formula & symmetry & system & functional & volume [Å³/atom] & measured \\
\hline
CaHfNi4Si4 & P4/mmm & - & r²SCAN & 14.2 & - \\
Fe3Pt & Pm-3n & spins parallel & BEEF-vdW & 13.4 & Fe3Pt (Pm-3m): volume = 12.97 Å³/atom (diffraction) \\